According to r2SCAN meta-GGA, BaPdGaSn intermetallic in R3m, #160 has an ε1 at 633 nm of -1.9 and an optical dielectric constant (imaginary part, 633 nm) of 13.

At the r2SCAN with HSE06 band edges level, interstitial F in Cs2HfF6 in P-3m1 (remark: further charges may be stable) shows a (0/1−) defect level above the top of the valence band of 4.30 eV and a (0/1−) defect level below the bottom of the conduction band of 5.28 eV.

According to r2SCAN+rVV10 with HSE06 band edges, F at the Te position in ordered MgTe0.5Se0.5 in I-42d, #122 has a no. of unpaired electrons for defect charge +1 of 0.00, a no. of unpaired electrons for defect charge 0 of 1 and a no. of unpaired electrons for defect charge -1 of 0.00.

According to r2SCAN meta-GGA, Cu4Zn3Al in I4/mmm has a C_abs/V of a small sphere in water (400–700 nm) of 20 μm²/μm³ and a C_abs/V of a small sphere in water (700–1350 nm) of 1.1 μm²/μm³.

At the r2SCAN meta-GGA level, WIr2Co intermetallic in Ama2, #40 shows an E_form of -0.23 eV atom⁻¹.

According to mTASK, GaAl2N3 (gallium aluminum nitride) in I4/mmm, #139 (+1.6% (001) biaxial strain) has a calculated smallest direct gap of 4.670 eV. Experimentally, GaAl2N3 (alloy, P63mc) has a band gap of 4.87 eV (film, optical transmittance and reflectance).

At the HSE06 hybrid DFT level, K2ReBr5Cl in I4mm, #107 shows a calculated minimum direct band gap of 2.82 eV.

According to r2SCAN+U, a chemically disordered alloy of Ni2.667Zn0.333V2O8 in Cmce, #64 has an average Ni–O nearest-neighbor distance of 2.06 Å and an average Zn–O nearest-neighbor distance of 2.09 Å.

According to r2SCAN+rVV10, NaC3H2O3N3·H2O in P-1, #2 has a single-crystal elastic constant C11 of 30.2 GPa, a single-crystal elastic constant C12 of 15.5 GPa, a single-crystal elastic constant C13 of 23.1 GPa, a single-crystal elastic constant C22 of 112 GPa, a single-crystal elastic constant C23 of 35.0 GPa and a single-crystal elastic constant C33 of 63.7 GPa.

At the r2SCAN+rVV10 level, YAuTe2 (yttrium gold telluride) in Cc, #9 shows a cell volume per atom of 30.1 Å3/atom.

According to r2SCAN meta-GGA, Na3Sc3RuO8 in R-3m has an energy separation to the next valence band of the same spin of 0.59 eV.

At the PBEsol + spin-orbit coupling level, LaIr3B2 (lanthanum iridium boride) in P6/mmm, #191 shows a ρ (I ∥ a) at 300 K of 76 uOhm cm and a resistivity parallel to c at 300 K of 27 uOhm cm.

According to r2SCAN meta-GGA, Ra3EuTa2O9 (radium europium tantalum oxide) in P-3m1, #164 has an E_form of -3.22 eV atom⁻¹.

According to r2SCAN+U, Cs7Fe4F15 (cesium iron fluoride) in P2_1/c, #14 has a minimum Fe–F interatomic distance of 1.96 Å and a minimum Cs–F interatomic distance of 2.92 Å.

According to r2SCAN + spin-orbit coupling, hole transport in C2H8Li2N10O3 in P-1, #2 (remark: The holes are so heavy that they may hop rather than move in bands, which the calculation assumes) has a thermopower S with 1e+18 carriers/cm³ at 300 K of 734 uV/K, a thermopower S with 1e+19 carriers/cm³ at 300 K of 536 uV/K, a thermopower S with 1e+20 carriers/cm³ at 300 K of 336 uV/K and a thermopower S with 1e+21 carriers/cm³ at 300 K of 123 uV/K.

According to a dielectric-dependent hybrid + spin-orbit coupling, β-AlIn0.25Ga0.75O3/β-Al0.5In0.25Ga1.25O3 on β-Ga2O3(001) (remark: this method failed a lab check: barrier for holes) has a valence-band edge of the first layer above that of the second layer of -0.199 eV.